1. AgAsSeO6 in P312: r2SCAN shifted to the HSE06 gap computed onset–gap separation (E_onset − E_gap) 0.79 eV, direct absorption edge (α = 10 μm⁻¹) 3.61 eV, α_dir(589 nm) 0.00 per μm, ideal PCE at 0.5 μm absorber thickness (direct transitions only) 4.6 %
2. ordered Sc5Sb1.5As1.5 in P-62m, neutral scandium-on-arsenic antisite (ScAs), 32-atom simulation cell: PBEsol mean density of states in a window of roughly ±0.4 eV centred on E_F 0.922 states/eV per atom
3. Hf4C2As in Cmcm: r²SCAN normalized first moment of the occupied As 4p projected density of states about E_F -4.42 eV
4. Ba2AuAs3 in Fmmm: r2SCAN+rVV10 DOS at E_F with SOC 0.32 per eV per atom
5. Ta5Mo in Cmmm: EAM (force field) average volume per atom 17.6 A^3/atom
6. HfP2Se6 in R3: r2SCAN+rVV10 energy per unit area required to peel a layer from the bulk 15.2 meV/Å², energy of exfoliation 61 meV/atom, ionization potential (IP) of the isolated layer 6.29 eV
7. CsKSb2SSe3 in P1, biaxially strained by -0.75% in the (001) plane: HSE06 computed minimum direct band gap 2.354 eV
8. HgP2 (100) in Pna2_1, terminated by Hg over P, from the bulk band edges: HSE06 surface electron affinity (EA) 3.22 eV
9. BaAuGe2 in Cmcm: r²SCAN elastic constant C44 17.5 GPa, elastic constant C55 48.2 GPa, elastic constant C66 9.4 GPa
10. ScOsGe (10-10) in P-62m, terminated by Sc over Ge: r²SCAN E_vac − E_F 4.08 eV
11. monoclinic HfO2 in P21/c, interstitial N, in the growth that favours it most: r2SCAN with HSE06 band edges (remark: further charges may be stable) formation energy in the +2 charge state with the Fermi level at the valence band maximum 1.52 eV, formation energy in the +1 charge state with the Fermi level at the valence band maximum 3.31 eV, formation energy in the 0 charge state with the Fermi level at the valence band maximum 5.68 eV, formation energy in the -1 charge state with the Fermi level at the valence band maximum 8.12 eV, formation energy in the -2 charge state with the Fermi level at the valence band maximum 12.35 eV
12. ScCo3Si2 in P6/mmm: r²SCAN nearest-neighbour Co–Si distance 2.27 Å, nearest-neighbour Sc–Si distance 2.88 Å
13. CsNa2CuO2 in I4/mmm: r²SCAN (remark: doubtful) hole effective mass (harmonic mean over directions) 2.931 m_0
14. ScMoN3 in Cmcm, on the lattice of YMoN3: PET-OMAD-S (machine-learned potential) minimum optical phonon frequency ω_min at the Γ point (imaginary modes negative) 84.87 cm⁻¹
15. FeCo4Pt in P6/mmm: r²SCAN DOS at E_F with SOC 0.63 per eV per atom, cohesive energy with SOC 4.76 eV atom⁻¹
16. Sr2Ir7In12 in P-6: r²SCAN average Bader charge of Sr 1.42 e, average Bader charge of Ir -1.35 e, average Bader charge of In 0.55 e
17. ordered Sn3.5Si2.5C in R3m: HSE06 computed band gap 0.00 eV
18. CuSiO3·H2O in R-3: PBE average volume per atom 10.3 A^3/atom; vs experimental value: volume 9.34 Å³/atom (diffraction)
19. FeIr3 in Imm2: r²SCAN ω_p 5.38 eV, Fermi velocity v_F (rms) 4.96 ×10⁵ m/s, product of electrical resistivity ρ and carrier mean free path λ 9.03 ×10⁻¹⁶ Ω m², plasma frequency along the direction where it is lowest 3.50 eV, maximum Drude plasma frequency 7.08 eV, electrical resistivity times electron mean free path (ρ·λ) for transport along the best axis 5.67 ×10⁻¹⁶ Ω m²
20. 57R-carborundum (10-14), terminated by Si (out of Si4C4) over C (out of SiC), Si (out of SiC), half a layer of Si4C4, 2 C (out of SiC2), 2 Si, C, Si, half a layer of C, SiC (out of Si2C) and Si: r²SCAN E_vac − E_F 4.77 eV; vs experimental value: SiC (phase not stated): work function 3.5 eV (thermionic emission)
21. LaRh2Ga in Pmmn: r²SCAN worst-axis resistivity scaling figure of merit ρ_0 × λ 37.1 ×10⁻¹⁶ Ω m²
22. TlScS2 in P6_3/mmc, hole carriers: r2SCAN with spin–orbit coupling (remark: The undoped crystal's own electrons and holes change the coefficient by 10 μV/K or more up to 10¹⁸ per cm³ at 900 K, and the second set's often at heavier doping and lower temperature too. Those values hang on the gap, and on giving electrons and holes the same relaxation time. r2SCAN usually makes a gap too narrow. HSE06 gives these bands a gap of 1.27 eV) thermopower at 300 K for a doping level of 1e+18 cm⁻³ 394 uV/K, thermopower at 300 K for a doping level of 1e+19 cm⁻³ 204 uV/K, thermopower at 300 K for a doping level of 1e+20 cm⁻³ 63 uV/K
23. HgGa4P4Se in R3m, P vacancy, site 3a at 0 0 0.05, in the growth that favours it most: r2SCAN with HSE06 band edges (remark: further charges may be stable) formation energy in the +1 charge state with the Fermi level at the valence band maximum 1.99 eV, formation energy in the 0 charge state with the Fermi level at the valence band maximum 2.41 eV, formation energy in the -1 charge state with the Fermi level at the valence band maximum 3.40 eV, formation energy in the -2 charge state with the Fermi level at the valence band maximum 4.85 eV, formation energy in the -3 charge state with the Fermi level at the valence band maximum 6.35 eV
24. BaBi2O4 in C2/m: r2SCAN+rVV10 κ_L along the highest-κ direction at 300 K (r2SCAN, BTE) 5.07 W/(m K)
25. SrCuInS3 in Cmcm: HSE06 computed smallest direct gap 1.64 eV, computed band gap including spin-orbit coupling 1.64 eV
26. Au2ZrAl (210) in Pmmn: r²SCAN γ_surf 1.26 J/m²
27. NbPd6Zn in P4/mmm: r²SCAN colour parameter L* 84, CIE 1976 a* coordinate -2, color parameter b* 0.00, CIELAB chroma 2
28. Y3ONS2 in C2/m, manganese dopant on an yttrium site, Wyck. 4i, x/a = 0.39, y/b = 0, z/c = 0.06: r2SCAN with HSE06 band edges no-phonon line energy for hole trapping by the defect in charge state -1 1.79 eV, Franck–Condon shift for hole capture at charge -1 0.88 eV, average phonon energy for hole capture in charge state -1 42 meV, lower limit on the Huang–Rhys factor for hole capture by a center of charge -1 21.2, classical barrier height E_b for nonradiative h⁺ capture at q = -1 0.23 eV, PL peak position for radiative hole capture by the -1 charge state 0.91 eV
29. K3Ca2VF9 in P-3m1: r2SCAN+U K 3p orbital occupancy per atom 6.0, centroid of the occupied K 3p PDOS (E_VBM = 0) -15.23 eV, V 3d orbital occupancy per atom 3.4, centroid of the occupied V 3d PDOS (E_VBM = 0) -0.82 eV, F 2p orbital occupancy per atom 5.8, centroid of the occupied F 2p PDOS (E_VBM = 0) -6.16 eV
30. Ca2Zn12Al5 in R-3m: r²SCAN Zn 3d orbital occupancy per atom 10, normalized first moment of the occupied Zn 3d projected density of states about E_F -8.07 eV, Al 3p orbital occupancy per atom 3.1, normalized first moment of the occupied Al 3p projected density of states about E_F -4.38 eV
31. C5H12CdCl3N in Cc: r2SCAN and r2SCAN+rVV10 max. polar LO freq. 3355 cm⁻¹
32. RhPd6Pt in P4/mmm: r²SCAN ⟨μ_spin(Rh)⟩ including induced moments 1.27 Bohr magnetons, ⟨μ_spin(Pt)⟩ including induced moments 0.32 Bohr magnetons